Computed values

With HSE06, we obtain for CaSn4Te5 [No. 71] a theoretical band gap of 0.6 eV. Calculations on NbV2CrN4 [No. 65] with PBEsol yield a theoretical band gap of 0.0 eV. With HSE06, we obtain for BaSn2S4 [No. 62] a theoretical band gap of 2.0 eV. With HLE16, we obtain for Ba2Al2O5 [I-42m] a theoretical band gap of 4.5 eV. Calculations on BaPtGaSn2 [I4mm] with HSE06 yield a theoretical band gap of 0.0 eV. With HSE06, we obtain for GaAm3O6 [Cmc21] a theoretical band gap of 2.7 eV. Calculations on TiPt5P [No. 123] (+0.75% shear, axes [110] and [001]) with r2SCAN-L yield a theoretical band gap of 0.0 eV. With HSE06, we obtain for KTl2CeOF5 [No. 107] a theoretical band gap of 4.5 eV. With HSE06, we obtain for Co2InSnO6 [No. 146] a theoretical band gap of 3.2 eV. Calculations on In2Ga2AsSb3 [No. 166] (uniaxially strained by -0.75% along [0001]) with LDA yield a theoretical band gap of 0.0 eV. Calculations on a (11-20) slab of BaHfAs2 [No. 166] (6.0 Å thick) with PBEsol yield a theoretical band gap of 0.0 eV. With r²SCAN, we obtain for B2 RhAl [Pm-3m] (-1% biaxial strain in the (110) plane) a theoretical band gap of 0.0 eV. With HSE06, we obtain for PuGeF6 [No. 225] a theoretical band gap of 2.7 eV. With MN15-L, we obtain for ScAl3N4 [No. 38] (under 10 GPa pressure) a theoretical band gap of 3.3 eV. With DD-RSH-CAM, we obtain for hexagonal La2O3 (uniaxially strained by -1.5% along [11-20]) a theoretical band gap of 6.5 eV. Measurements on unstrained La2O3 (P-3m1) find a band gap of 6.0 eV (indirect, approximate). Calculations on Au5InAl4 [P4/mmm] with r2SCAN+SOC yield a theoretical band gap of 0.0 eV. With r²SCAN, we obtain for TbB2C [Pbam] (remark: 4f levels left out) a theoretical band gap of 0.0 eV. Calculations on TaNb4S4 [Pm] with r²SCAN yield a theoretical band gap of 0.0 eV. With HSE06, we obtain for Ca2Fe7O11 [No. 12] a theoretical band gap of 0.8 eV. With r2SCAN+D3(BJ)-ATM, we obtain for CsGaS2 [No. 5] (with the lattice vectors of CsGaSe2) a theoretical band gap of 3.3 eV. Calculations on CsLiGd2S4 [No. 63] with HSE06 yield a theoretical band gap of 2.8 eV. Calculations on Na2Ag3F8 [No. 2] with HSE06 yield a theoretical band gap of 2.7 eV. Calculations on CoPtCl6 [No. 15] with HSE06 yield a theoretical band gap of 3.1 eV. With HSE03, we obtain for CaAg2Ge2 [No. 139] a theoretical band gap of 0.0 eV. Calculations on Ag4O(NO3)2 [No. 118] with HSE06 yield a theoretical band gap of 2.1 eV. With r2SCAN+rVV10, we obtain for Be2I3Cl [No. 8] a theoretical band gap of 4.6 eV. With HSE06, we obtain for RbCuVCl6 [No. 5] a theoretical band gap of 2.5 eV. With HSE06, we obtain for Na3SnSiO4(BO3) [No. 11] a theoretical band gap of 4.9 eV. With PBEsol, we obtain for Sr2CuO3 [Immm] (-2% biaxial strain in the (010) plane) a theoretical band gap of 0.0 eV. When unstrained Sr2CuO3 (single-chain cuprate, Immm) is measured, the band gap is 1.5 eV. Calculations on KSrZnSiC6 [No. 187] with r²SCAN yield a theoretical band gap of 0.0 eV. With HSE06, we obtain for C20H24N8O6S6 [No. 2] a theoretical band gap of 0.8 eV. Calculations on Mg3Al2SnTe8 [No. 81] with HSE06 yield a theoretical band gap of 1.4 eV.